DFT results

Crystal & Space group & System & Functional & Remark & Energy of formation [eV per atom] & experiment \\
\hline
Mg0.25Sc0.75Pd3 & Pm-3m, cubic & random-alloy phase & r2SCAN & - & -0.8 & - \\
YbMnSi2O7 & C2 & - & r2SCAN+U & - & -3.0 & - \\
CoCuIn2Ni2 & P3m1, trigonal & - & PBEsol & - & 0.0 & - \\
AlCr4S8 & F-43m, cubic & - & r2SCAN & - & -1.0 & - \\
Sb3Sc2Si5 & P21/m, monoclinic & - & r2SCAN+rVV10 & - & -0.4 & - \\
LaFeGa2 & Cmcm & - & r2SCAN & - & -0.4 & - \\
F6In2Sr & C2/c, monoclinic & - & r2SCAN & - & -3.0 & - \\
Al2Pd3Zr & P4/mmm, tetragonal & - & r2SCAN & - & -0.8 & - \\
IrO6PdSb & P-31c, trigonal & - & r2SCAN & - & -0.9 & - \\
C8H6N6O5 & P-1 & - & r2SCAN+rVV10 & - & 0.0 & - \\
NiNp3O10 & P-1, triclinic & - & r2SCAN & - & -2.7 & - \\
AgCuHf2K2Te6 & Amm2, orthorhombic & - & AM05 & doubtful: it includes the strain energy of another functional's geometry & -0.7 & - \\
3R-molybdenum ditelluride & - & - & r2SCAN+rVV10 & - & -0.3 & MoTe2 (P21/m): formation enthalpy -84 kJ/mol (powder, 298.15 K, quoted from O'Hare and Hope) \\
B4Ta3W & Pm, monoclinic & - & r2SCAN & - & -0.8 & - \\
CHf4O2Zr2 & C2/m, monoclinic & - & PBEsol & - & -1.4 & - \\
AsBa2MgSb & Cmc21, orthorhombic & - & r2SCAN+rVV10 & - & -1.2 & - \\
phenakite (beryllium silicate) & - & - & r2SCAN & - & -3.0 & formation enthalpy -2144.3 kJ/mol (298 K) \\
O8Ru3Sr2 & C2/m, monoclinic & - & r2SCAN & - & -1.8 & - \\
TeI4 & I41/amd & - & HSE06, corrected for spin-orbit coupling & - & -0.1 & TeI4 (phase not stated): formation enthalpy -42.16 kJ/mol (298.15 K, e.m.f.) \\
CuGaHg2S4 & I-4, tetragonal & - & HSE06 & - & -0.5 & - \\
LaNiSn2 & Cmcm, orthorhombic & - & r2SCAN & - & -0.7 & - \\
Ni12Sb3Zn & P4/mmm, tetragonal & - & r2SCAN & - & -0.1 & - \\
Cl6Fr2GaK & Fm-3m, cubic & - & r2SCAN+rVV10 & - & -2.0 & - \\
MoO5Te & P21/c, monoclinic & - & r2SCAN+rVV10 & - & -1.7 & - \\
In2MnO6Zn & R3, rhombohedral & - & r2SCAN+U & - & -1.8 & - \\
MgSr2 & I4/mmm, tetragonal & - & r2SCAN & - & 0.0 & - \\
F3Ge3NO4 & R3, rhombohedral & - & optPBE-vdW & - & -1.3 & - \\
AcFeO3 & Imma, orthorhombic & - & r2SCAN+U & - & -2.9 & - \\
Cs2F6Pb & P-3m1, trigonal & - & SevenNet-0 (machine-learned potential) & - & -2.4 & - \\
At3Cl8Sb & P-1, triclinic & - & r2SCAN+rVV10 & - & -0.6 & - \\
GaS & Pnnm & - & r2SCAN & - & -0.7 & GaS (P63/mmc): formation enthalpy -194.1 kJ/mol (298 K) \\
Bi2GeS4 & R-3m, rhombohedral & - & HSE06+D3 & - & -0.3 & - \\